According to lab measurements, NiO (Fm-3m, 8 atoms per cell, undoped) has a cell volume V of 72.88 Å³.
According to lab measurements, PdCrO2 (delafossite, R-3m, hexagonal axes, Z = 3, 300 K, hexagonal setting, synchrotron X-ray powder diffraction) has a cell volume V of 133.9 Å³.
In the laboratory, V3Pb2Se5O18 (Pnma, 112 atoms per cell, 293 K, diffraction) shows a cell volume V of 1651 Å³.
In the laboratory, Ba2F2Fe2OS2 (I4/mmm, 18 atoms per cell) shows a cell volume V of 324.6 Å³.
In the laboratory, K3Na2LiTeO6 (Cc, Z = 4, diffraction) shows a cell volume V of 746.5 Å³.
According to lab measurements, LiBr (rock-salt, Fm-3m, Z = 4, powder X-ray diffraction) has a cell volume V of 166.4 Å³.
According to lab measurements, NaTbSe2 (α-NaFeO2 type, R-3m, Z = 3, hexagonal axes) has a cell volume V of 309 Å³.
According to lab measurements, SrNiGe2 (Cmcm, 16 atoms per cell, single crystal, single-crystal X-ray diffraction) has a cell volume V of 324 Å³.